Calculated properties

r²SCAN gives the (11-21) surface of Mg5CdS6 in P31m a surface energy of 0.81 J/m².
r2SCAN+U gives Li2NiO3 in C2/m an elastic constant (C11) of 309 GPa, an elastic constant (C12) of 75.2 GPa, an elastic constant (C13) of 53.3 GPa, an elastic constant (C22) of 311 GPa, an elastic constant (C23) of 51.6 GPa and an elastic constant (C33) of 237 GPa.
HSE predicts that MgCd3SSe3 in No. 156 (-4.5% equibiaxial strain in (0001)) has a lattice constant a of 4.079 Å, a lattice constant c of 14.44 Å, a density of 5.032 g/cm³, a mean distance to the nearest neighbour of 2.552 Å, a shortest distance from S to its first shell of neighbours of 2.525 Å and a longest distance from S to its first shell of neighbours of 2.532 Å.
r²SCAN gives Ag4Br2ClF2 in No. 12 a calculated band gap of 0.00 eV.
r²SCAN predicts that Sr on La's site next to a vacancy of La in hexagonal La2O3 in P-3m1 has a metastable transition level above valence band (-3/-4) of 0.64 eV.
r2SCAN+rVV10 predicts that Sb2OS2 in C2/m has an electron mass within layers of 2.1 m_e, an electron density of states mass of 1.2 m_e, an effective density of conduction states at 300 K of 3.2e+19 per cm³, a distance to the next conduction band of 0.23 eV, a hole mass of 1.3 m_e and a hole mass within layers of 1.6 m_e.
r²SCAN predicts that Ba3RuN3 in No. 176 has a bulk over shear modulus of 1.88, a longitudinal sound speed of 3.82 km/s, a transverse sound speed of 2.13 km/s, a mean sound speed of 2.37 km/s, a Debye temperature of 248 K and a minimum lattice thermal conductivity of 0.55 W/(m K).
r2SCAN with HSE06 band edges predicts that Sr vacancy in Sr3ZnPdO6 in R-3c has a unpaired electrons (charge 0) of 0.00, a unpaired electrons (charge -1) of 1 and a unpaired electrons (charge -2) of 0.00.
r²SCAN predicts that a (2 2 1)-oriented L12 Pt3Ag surface in No. 221 has a work function of 5.13 eV.
r²SCAN predicts that SrRuIrSi2 in No. 119 has a field gradient Vzz (Sr) of -7.49 ×10²¹ V/m², a field gradient's asymmetry (Sr) of 0.00, a quadrupole coupling size (Sr) of 55.2 MHz, a highest NQR line (Sr) of 9.20 MHz and a field gradient's asymmetry (Ru) of 0.00.
r²SCAN predicts that NiRuRh2 in No. 47 has a mean Bader charge (Ni) of 0.16 e, a mean Bader charge (Ru) of 0.16 e and a mean Bader charge (Rh) of -0.16 e.
r²SCAN predicts that Cs2Mo3O9(SeO3) in No. 173 has an energy above hull of 0.0 meV/atom, a cohesive energy of 5.05 eV/atom and a density of 4.69 g/cm³.
r²SCAN gives Sc3MgC in No. 221 a vibrational free energy (50 K) of 45 meV/atom, a vibrational free energy (100 K) of 44 meV/atom, a vibrational free energy (200 K) of 32 meV/atom, a vibrational free energy (298 K) of 11 meV/atom, a vibrational free energy (600 K) of -95 meV/atom and a vibrational free energy (1000 K) of -293 meV/atom.
HSE predicts that a silicon divacancy (V_Si–V_Si) in zincblende Si0.5Ge0.5 in No. 216 (ordered alloy structure) (remark: v_Si–v_Si(+1) can rearrange into a lower defect; v_Si–v_Si(0) can rearrange into a lower defect; v_Si–v_Si can rearrange into a lower defect) has a transition level above valence band (+1/0) of 0.14 eV and a transition level below conduction band (+1/0) of 0.96 eV.
r²SCAN predicts that HfRhGe2 in No. 55 has a resistivity times mean free path along worst axis of 36.2 ×10⁻¹⁶ Ω m².
GGA-PBEsol gives Sc4InAlN6 in Amm2 a mean electron effective mass of 0.31 electron masses.
r²SCAN gives a (10-11)-oriented Y5Sn3 surface in No. 193 (top layer Y, then Sn) an outer atoms move out from slab middle (Y) of -0.45 Å.
a learned potential, on a structure that the potential relaxed and DFT didn't predicts that NiSiP2 in No. 122 has a volume by a learned potential, on a structure that it relaxed and DFT didn't of 16.83 Å³ per atom, a formation energy by a learned potential, on a structure that it relaxed and DFT didn't of -0.221 eV per atom and an energy above rivals by a learned potential, on a structure that it relaxed and DFT didn't of 140 meV per atom.
r²SCAN gives Ba2ScPd4Sb3 in No. 115 a field gradient Vzz (Ba) of 4.71 ×10²¹ V/m², a field gradient's asymmetry (Ba) of 0.03, a quadrupole coupling size (Ba) of 26.9 MHz, a highest NQR line (Ba) of 13.4 MHz, a field gradient Vzz (Sc) of 3.56 ×10²¹ V/m² and a field gradient's asymmetry (Sc) of 0.00.
r²SCAN gives B2Si3GeP2 in No. 5 a hole mass (harmonic mean over directions) of 0.268 m_e, a highest zone-centre vibration of the computed cell of 760.1 cm⁻¹ and an energy of mixing from BSi2P and BGe2P in the I-42d structure of 1.490 meV/atom.
Experiment gives IrO2 (P42/mnm) a volume of 10.68 Å³/atom (diffraction). r²SCAN predicts that IrO2 in P42/mnm has a volume of 10.6 Å³ per atom.
r2SCAN + SOC gives conduction electrons in Péligot's salt (KCrO3Cl) (remark: The electrons are so heavy that they may hop rather than move in bands, which the calculation assumes) a Seebeck coefficient at 900 K (doping 1e+18 per cm³) of -864 μV/K, a Seebeck coefficient at 900 K (doping 1e+19 per cm³) of -666 μV/K, a Seebeck coefficient at 900 K (doping 1e+20 per cm³) of -468 μV/K and a Seebeck coefficient at 900 K (doping 1e+21 per cm³) of -270 μV/K.
MACE-MPA-0 (machine-learned potential) gives the (001) surface of ZrPtGa2 in Pnma (9.8 Å film) a surface energy of 1.57 J/m².
HSE gives holes in BaErCuS3 in Cmcm a highest power factor over relaxation time (with a coefficient of at least 100 microvolt per K, 300 K) of 8.3 ×10¹⁰ W/(m K² s).
r²SCAN gives a (1 1 0)-oriented CaPd5P2 surface in No. 71 a surface energy of 1.06 J/m².
r²SCAN predicts that AgMnCrS4 in No. 74 has a rms displacement at 298 K (Cr, a) of 0.086 Å, a rms displacement at 298 K (Cr, b) of 0.081 Å, a rms displacement at 298 K (Cr, c) of 0.085 Å, a rms displacement at 298 K (S, a) of 0.090 Å, a rms displacement at 298 K (S, b) of 0.088 Å and a rms displacement at 298 K (S, c) of 0.090 Å.
r²SCAN gives Hf2Ag in I4/mmm a resistivity at 300 K (a) of 18 μΩ cm and a resistivity at 300 K (c) of 19 μΩ cm.
r²SCAN predicts that SrCa2In2N4 in P-3m1 has a volume of 17.2 Å³ per atom.
r2SCAN+rVV10 gives AlPS4 in P-42c a rms displacement at 298 K (Al, c) of 0.163 Å, a rms displacement at 298 K (Al, perpendicular to c) of 0.126 Å, a rms displacement at 298 K (P, c) of 0.138 Å, a rms displacement at 298 K (P, perpendicular to c) of 0.114 Å, a rms displacement at 298 K (S, c) of 0.165 Å and a rms displacement at 298 K (S, perpendicular to c) of 0.138 Å.
r²SCAN predicts that Y2MgS3 in No. 139 has a field gradient Vzz (Y) of 3.12 ×10²¹ V/m², a field gradient's asymmetry (Y) of 0.00, a field gradient Vzz (Mg) of -0.37 ×10²¹ V/m², a field gradient's asymmetry (Mg) of 0.00, a quadrupole coupling size (Mg) of 1.78 MHz and a highest NQR line (Mg) of 0.535 MHz.
DFT-LDA predicts that ZrRuCoGa in No. 216 has a density of states within about 0.2 eV of the Fermi level of 0.156 states/eV per atom and a mean Fermi velocity of 3.533 10⁵ m/s.
r2SCAN+rVV10 predicts that C13H11ClCuN3 in No. 36 has an elastic constant (C44) of 7.3 GPa, an elastic constant (C55) of 3.5 GPa and an elastic constant (C66) of 3.8 GPa.